Calculated properties

r2SCAN+rVV10 run on MgCrN2 [#122] finished: volume = 12 Å³ per atom
r2SCAN+U run on MnV4O5 [#166] finished: largest atomic moment = 4.18 μB, magnetisation = 0.00 T, lead of parallel spins over the best other order = -327 meV per magnetic atom
r2SCAN+rVV10 run on Tl2BiIBr4 [#62] finished: static dielectric constant = 31
PBEsol run on B2 MgSc [Pm-3m] finished: formation energy = 0.0 eV per atom
r2SCAN run on TlBiTe2 [#166] finished: density = 7.78 g/cm³, energy above competing phases = -40 meV/atom, cohesive energy = 2.58 eV/atom [experiment: density 8.06 g/cm³]
GW (G₀W₀@PBEsol) run on zinc blende ZnTe, ε_biax = +2% in the (001) plane finished: calculated band gap = 2.0 eV [experiment: unstrained ZnTe (F-43m): band gap 2.26 eV]
r2SCAN+rVV10 run on CaTl2 [#194] finished: highest plasma frequency of any direction = 2.94 eV, difference between the highest and the lowest plasma frequency = 0.51 eV
PBEsol, quasi-harmonic to first order run on V2GaC MAX phase finished: mean linear thermal expansion at 300 K by PBEsol = 7.2 10⁻⁶/K, mean linear thermal expansion from 300 to 1000 K by PBEsol = 8.4 10⁻⁶/K, mean Grüneisen parameter at 300 K by PBEsol = 1.43